Computed values

compound & symmetry & case & functional & volume [Å³ per atom] & lab value \\
\hline
Hg$_{3}$S$_{2}$F$_{2}$ & I2$_{1}$3 & - & r²SCAN & 19.6 & volume = 19.26 Å³/atom (diffraction) \\
Ce2Ir6B3 & Pmm2 & - & GGA-PBE & 14.4 & - \\
Ti5Sn3Se & P63/mcm & - & r²SCAN & 18.4 & - \\
LiRuIn2 & Fm-3m & - & LDA & 16.0 & volume = 16.69 Å³/atom (diffraction) \\
AlBNP & P3m1 & -1% uniaxial strain along [11-20] & GGA-PBE & 11.5 & - \\
LuCuSeS & P2$_{1}$/m & without spin polarization & r2SCAN+D4 & 20.8 & - \\
SrGaGeH & P3m1 & - & LDA & 18.0 & - \\
cubic BAs & F-43m & at 12 GPa & PET-OMAD-S (machine-learned potential) & 12.6 & BAs (F-43m) at ambient pressure: volume = 13.63 Å³/atom (diffraction) \\
Cr$_{4}$BeB$_{3}$ & Imm2 & without spin polarization & GGA-PBE & 8.6 & - \\
RbS$_{2}$ & I4/mmm & - & PBE+D3 & 32.4 & - \\
delafossite copper tantalum nitride & - & - & GGA-PBE & 12.6 & volume = 12.38 Å³/atom (293 K, diffraction) \\
BaSn2P2 & P42mc & - & r²SCAN & 30.3 & - \\